Laboratory data

By experiment, one obtains for SmMnSbO (P4/nmm, Z = 2, quoted from Nientiedt et al. 1997) a volume of the conventional unit cell of 161 Å³.

By experiment, one obtains for La5Al4Br4 (I4/mcm, 52 atoms per cell, diffraction) a volume of the conventional unit cell of 1384 Å³.

Measurements on Fe3C (Pnma, Z = 4, 4 K, diffraction) yield a volume of the conventional unit cell of 154.6 Å³.

Measurements on FeH7C3SN2O2 (P-1, Z = 2, 273 K, diffraction) yield a volume of the conventional unit cell of 358.9 Å³.

Measurements on Cs4B9S9 (P-1, 44 atoms per cell, diffraction) yield a volume of the conventional unit cell of 1055 Å³.

By experiment, one obtains for Zr (P63/mmc, 2 atoms per cell, 298 K) a volume of the conventional unit cell of 46.56 Å³.

By experiment, one obtains for Sc2MnIr5B2 (Ti3Co5B2 type, P4/mbm, Z = 2, 298 K) a volume of the conventional unit cell of 269.2 Å³.

By experiment, one obtains for Ba2SiS4 (Pnma, Z = 4, powder X-ray diffraction) a volume of the conventional unit cell of 728.8 Å³.

Measurements on BaTaS3 (hexagonal, BaVS3 type, P63/mmc, 10 atoms per cell) yield a volume of the conventional unit cell of 233.1 Å³.

By experiment, one obtains for Ba3TiNb4O15 (tetragonal tungsten bronze, P4bm, 46 atoms per cell) a volume of the conventional unit cell of 630.6 Å³.

Measurements on KHg (P-1, 8 atoms per cell, diffraction) yield a volume of the conventional unit cell of 293.9 Å³.

Measurements on AlPO4 (P3121, 18 atoms per cell, diffraction) yield a volume of the conventional unit cell of 231.5 Å³.

By experiment, one obtains for Ca2N (R-3m, hexagonal axes, 9 atoms per cell, 298 K, diffraction) a volume of the conventional unit cell of 216.2 Å³.

Measurements on AgI (P6mm, Z = 1, diffraction) yield a volume of the conventional unit cell of 68.91 Å³.

By experiment, one obtains for La3Cu4P4O2 (I4/mmm, 26 atoms per cell, Guinier powder X-ray diffraction) a volume of the conventional unit cell of 437.5 Å³.

Measurements on Sb2MgO4 (Pb3O4 type, P42/mbc, 28 atoms per cell) yield a volume of the conventional unit cell of 421.3 Å³.

Measurements on Gd (P63/mmc, 2 atoms per cell) yield a volume of the conventional unit cell of 65.69 Å³.

Measurements on Cu2ZnSnS4 (kesterite, I-4, 16 atoms per cell, neutron powder diffraction) yield a volume of the conventional unit cell of 320.4 Å³.

By experiment, one obtains for BiFeO3 (rhombohedrally distorted perovskite, R3c, hexagonal axes, 30 atoms per cell, ceramic, 298 K) a volume of the conventional unit cell of 373.8 Å³.

Measurements on LiNbO3 (trigonal, distorted ilmenite type, R3c, hexagonal axes, Z = 6, single crystal) yield a volume of the conventional unit cell of 317.9 Å³.

Measurements on KMnF3 (tetragonal, below Tc1, I4/mcm, 20 atoms per cell, 95 K) yield a volume of the conventional unit cell of 290.1 Å³.

Measurements on YbBe13 (NaZn13 type, Fm-3c, Z = 8) yield a volume of the conventional unit cell of 1073 Å³.

Measurements on SrLuCuS3 (Cmcm, 24 atoms per cell, 298 K, diffraction) yield a volume of the conventional unit cell of 507.5 Å³.

Measurements on HoTe (Fm-3m, Z = 4) yield a volume of the conventional unit cell of 223.9 Å³.